crystal  space group  case  theory  remark  result  lab value
wurtzite cadmium oxide  -  optimized starting from the Cmc2_1 phase  r²SCAN  -  ρ 6.473 g/cm³; mean nearest-neighbour (NN) spacing 2.200 Å; lattice parameter along the a axis 3.665 Å; unit-cell parameter c 5.663 Å; minimum distance from Cd to any other atom 2.200 Å  CdO (Fm-3m): density = 8.1 g/cm³ (298 K)
Ti2ZnGa  P4/mmm  neutral Zn vacancy, 32-atom cell  r²SCAN  -  electronic density of states near the Fermi level (within about 0.4 eV) 0.837 states/eV per atom  -
ZrPtSn  F-43m  -  BEEF-vdW  -  cell volume per atom 22.2 A^3/atom  -
amorphous Sb19Ge12Se69  -  -  r²SCAN  a learned potential made the glass  DC dielectric constant 14.841  -
CaCd2Sb2 (0001) [P-3m1]/VS4 (11-1) [C2/c]  -  -  r2SCAN+rVV10  -  interfacial work of separation 0.343 J/m^2; shortest interatomic distance across the interface 2.77 Å; interfacial dipole 0.0668 eV  -
La3Au2  I4/mmm  -  AM05  -  electronic density of states near the Fermi level (within about 0.2 eV) 1.053 states/eV per atom  -
RbNa5I6  No. 12  -  r2SCAN+rVV10  -  ⟨q_Bader⟩(Rb) 0.80 e; ⟨q_Bader⟩(Na) 0.87 e; ⟨q_Bader⟩(I) -0.86 e  -
CuPdRhSe4  Imma  -  r²SCAN  -  lightness (L*) 75; a* value 0.00; yellowness (b*) -4; CIELAB chroma C* 4  -
LaAu4Ge2  Cmmm  -  r²SCAN  -  cell volume per atom 20.1 A^3/atom  -
V5O4(BO3)2  P21212  -  r2SCAN+U  -  elastic stiffness C11 312 GPa; elastic stiffness C12 99.3 GPa; elastic stiffness C13 112 GPa; elastic stiffness C22 248 GPa; elastic stiffness C23 69.9 GPa; elastic stiffness C33 249 GPa  -
Ga3P2Sb  No. 115  -  HSE  -  theoretical E_g 1.14 eV  Ga3P2Sb (alloy, F-43m): band gap = 1.65 eV (film)
C4Cl4S3  No. 2  -  HSE06+D3  -  lattice parameter along the a axis 7.868 Å; unit-cell parameter b 8.060 Å; unit-cell parameter c 8.757 Å; ρ 1.910 g/cm³; mean nearest-neighbour (NN) spacing 1.645 Å; minimum distance from Cl to its nearest neighbors 1.682 Å  -
SmBS3  No. 33  -  r2SCAN shifted to the HSE06 gap  4f levels left out  photon energy hν at the 1 per micron onset of direct absorption 3.39 eV; theoretical optical absorption onset relative to E_g 0.07 eV; photon energy hν at the 10 per micron onset of direct absorption 3.68 eV; optical absorption coefficient for vertical transitions at a wavelength of 589 nm 0.00 per μm; limiting efficiency of a 0.5-micrometre-thick solar cell based on the direct absorption spectrum 1.7 %  -
strontium metasilicate  No. 221  Cd_Si defect, 1 in every 8 substituted  r²SCAN  -  total spin magnetic moment of the cell 2 μB; maximum site-projected spin moment 0.440 μB  -
BaP2O6  P21/c  -  r²SCAN  -  electron polaron coupling constant α 3.13; electron-polaron binding energy E_b 157 meV; electron polaron effective mass 0.97 m_e; hole Fröhlich coupling constant 13.7; average longitudinal optical (LO) phonon energy 48 meV  -
Ba3AlSe4Cl  No. 62  -  r2SCAN+rVV10 shifted to the HSE06 gap  -  long-wavelength refractive index 2.19; optical dielectric constant 4.80; n at 589 nm 2.28; birefringence Δn at long wavelengths 0.042; birefringence at 589 nm 0.047; Abbe number 18  -